Table 7. First ionization energy of some elements
Element	IE (kJ/mol)
neodymium	533
iodine	1008
tellurium	869
francium	393
rhodium	720
tantalum	728